r2SCAN+rVV10 run on tin(II) bromide [P6_3/m, No. 176], 119Sn Mössbauer effect finished: Sn Mössbauer shift δ (w.r.t. CaSnO3 or SnO2) = 3.99 mm/s, quadrupole splitting ΔEQ of Sn = 0.52 mm/s, electric field gradient (EFG) Vzz at tin nuclei = -5.59 ×10²¹ V/m², asymmetry parameter of the electric field gradient at Sn = 0.87
DFT-r2SCAN run on CaHfLa2P4 [P2/m, No. 10] finished: unsigned quadrupole coupling constant (QCC) of Hf = 839 MHz, maximum hafnium nuclear quadrupole resonance (NQR) frequency = 180 MHz
r2SCAN+U run on BaCo4LuO7 [Cc, No. 9] finished: average volume of barium atoms by Bader partitioning = 24.2 Å3, average volume of lutetium atoms by Bader partitioning = 11.8 Å3, average volume of cobalt atoms by Bader partitioning = 10.5 Å3, average volume of oxygen atoms by Bader partitioning = 13.7 Å3
DFT-HSE06 run on AlN2Zr4 [Cmcm, No. 63] finished: computed VBM–CBM gap = 0.00 eV
r2SCAN+U shifted to the HSE06 gap run on NaCeScCl6 [C2/c] finished: computed blueshift of the absorption onset from the bandgap = 0.11 eV, direct absorption onset at α = 10 μm⁻¹ = 1.51 eV, linear absorption coefficient (direct transitions, 589 nm) = 0.49 per μm, theoretical maximum power conversion efficiency of a 0.5 μm thick solar cell from direct absorption = 21.1 %
r2SCAN+U run on Co3NbO8 [Cc, No. 9] finished: per-atom electron population of the occupied Co(3d) states = 7.0, centre of gravity of the occupied Co 3d states with respect to the top of the valence band = -3.07 eV, per-atom electron population of the occupied Nb(4d) states = 2.5, centre of gravity of the occupied Nb 4d states with respect to the top of the valence band = -4.22 eV, per-atom electron population of the occupied O(2p) states = 4.8, centre of gravity of the occupied O 2p states with respect to the top of the valence band = -3.13 eV
vdW-DF2 run on Sb3Te8V [R-3m, No. 166] finished: net magnetization = 0.10 μ_B/atom
r2SCAN+rVV10 run on β-FeSi2 (010) on monoclinic Y2SiO5 (11-1) finished: work of interfacial separation = 1.36 J/m^2, minimum atom–atom distance between film and substrate = 1.71 Å, dipole-induced potential shift at the interface = 2.41 eV
DFT-PBEsol run on Ag3Al5IrRu [Cm, No. 8] finished: E_form = -0.30 eV per atom
DFT-PBE run on tetragonal titanium beryllide finished: incompressibility = 127 GPa [experiment: bulk modulus 117 GPa]
DFT-r2SCAN run on Na8O18Si7 [R-3m, No. 166] finished: computed volume deformation potential of the minimum direct band gap = -6.72 eV, bulk modulus = 131 GPa
r2SCAN+rVV10 run on BiInS [C2/m, No. 12], at 600 K finished: median heat-carrier MFP = 17 nm, median phonon group velocity (heat-carrying modes) = 1.2 km s⁻¹, median lifetime of the phonons responsible for heat conduction = 13 ps
DFT-HSE06 run on MoSi6VW [Fmm2, No. 42] finished: computed VBM–CBM gap = 0.00 eV
DFT-r2SCAN run on CdTi [P4/nmm, No. 129] finished: electronic density of states at the Fermi level N(EF) = 0.58 per eV per atom
r2SCAN+rVV10 run on K6MnSe4 [P6_3mc, No. 186] finished: separation of the two highest valence bands in the VBM spin channel = 0.00 eV
r2SCAN with HSE06 band edges run on Y4Al2O9 [P21/c], Er on Y's site, site 4e at 0.02 0.1 0.31, in the growth that favours it most finished: formation energy at the VBM for charge state 0 = 0.12 eV
PET-OMat-S (machine-learned potential) run on Pd8Te [I4/mmm, No. 139], -2% uniaxial strain along [001] finished: lowest zone-center optical phonon frequency (negative if imaginary) = 68.76 cm⁻¹
DFT-r2SCAN run on (0001)-oriented Er3Si5 contact on (111)-oriented silicon, with selenium substituted for silicon at the interface, 1.3×10¹⁴ per cm² (remark: a lone dopant may differ; an idealized interface; this method failed its lab check) finished: solute segregation energy ΔE_seg referenced to a bulk-like site in Si = -1.73 eV, interface segregation energy with respect to a bulk-like site in Er3Si5 = 0.87 eV, partitioning energy (bulk Er3Si5 minus bulk Si) = -2.60 eV, Schottky barrier height change for electrons relative to the clean interface = -0.03 eV
DFT-r2SCAN run on Ir2MgPtY3Zn2 [Amm2, No. 38] finished: reflection dip wavelength λ_dip = 490 nm, reflectance at the dip = 52 %
MACE-MPA-0 (machine-learned potential) run on InAlGe2O7 [C2/m] finished: V/N = 12.0 Å3/atom
PET-OMat-S (machine-learned potential) run on MgSSe4Zn4 [I-4m2, No. 119] (remark: without LO-TO splitting) finished: ω_max(Γ) = 332 cm⁻¹
r2SCAN+rVV10 run on AgGaS1.5Te0.5 [I-42d, No. 122], random mixed crystal finished: E_mix = 28.7 meV atom⁻¹, ΔH_mix/[x(1 − x)] = 0.306 eV per shared site, mass per unit volume = 5.19 g/cm³, departure of the cell volume from Vegard's law (positive if larger) = -0.4 %
DFT-r2SCAN run on U3Ni4Si4 [Immm], (011) surface, ending in half a plane of U over Ni and Si finished: Δz of surface U (positive away from the slab center) = -0.18 Å
CHGNet 0.3.0 (machine-learned potential) run on lead manganese tungstate [P2_1/c, No. 14] (remark: not the ground state) finished: G_Hill = 29.33 GPa, Hill Young's modulus EH = 80.48 GPa, highest Γ-point phonon frequency of the simulation cell = 712.5 cm⁻¹, isotropic Poisson ratio (VRH) = 0.372, longitudinal sound velocity vl (polycrystalline) = 4.000 km s⁻¹, shear sound speed (polycrystalline) = 1.806 km s⁻¹